According to hybrid DFT (HSE06), half-Heusler YPtSb has an atomic volume of 23.6 Å^3/atom. As measured, it has a volume of 23.05 Å³/atom (diffraction).
At the DFT (r2SCAN) level, Mg3Ga8 [Immm] shows an atomic volume of 19.4 Å^3/atom.
At the GAM level, wurtzite AlAs [P63mc] (at 3 GPa) shows an atomic volume of 22.9 Å^3/atom. When AlAs (F-43m) at ambient pressure is measured, the volume is 22.67 Å³/atom (diffraction).
At the DFT (r2SCAN) level, Co1 Si2 W1 Zr1 [No. 119] (+1.5% biaxial strain in the (110) plane) shows an atomic volume of 15.5 Å^3/atom.
According to DFT (r2SCAN), Sc4RhAu3 [Pmmm] has an atomic volume of 18.7 Å^3/atom.
At the DFT (r2SCAN) level, S1 Si1 Zr1 [No. 129] shows an atomic volume of 17.1 Å^3/atom. When it is measured, the volume is 16.95 Å³/atom (diffraction).
At the DFT (PBEsol) level, Ba4 O8 Sn1 Zr1 [No. 65] shows an atomic volume of 16.3 Å^3/atom.
At the DFT (r2SCAN) level, Ru2GaGe [P4/mmm] shows an atomic volume of 13.5 Å^3/atom.
At the PET-OMat-S (machine-learned potential) level, NiAs-type IrSn shows an atomic volume of 19.9 Å^3/atom. When it is measured, the volume is 19.05 Å³/atom (diffraction).
According to Stillinger-Weber (force field), Cd3 Hg5 Se4 Te4 [No. 160] has an atomic volume of 30.8 Å^3/atom.
According to PET-OMat-S+D3(BJ) (machine-learned potential), Cd1 Cl6 Sr2 [No. 162] (at 1.5 GPa) has an atomic volume of 27.4 Å^3/atom.
At the DFT (r2SCAN) level, Cu1 F1 Se1 Sr1 [No. 129] shows an atomic volume of 18.2 Å^3/atom. In the lab, Cu1 F1 Se1 Sr1 (P4/nmm) shows a volume of 18.25 Å³/atom (diffraction).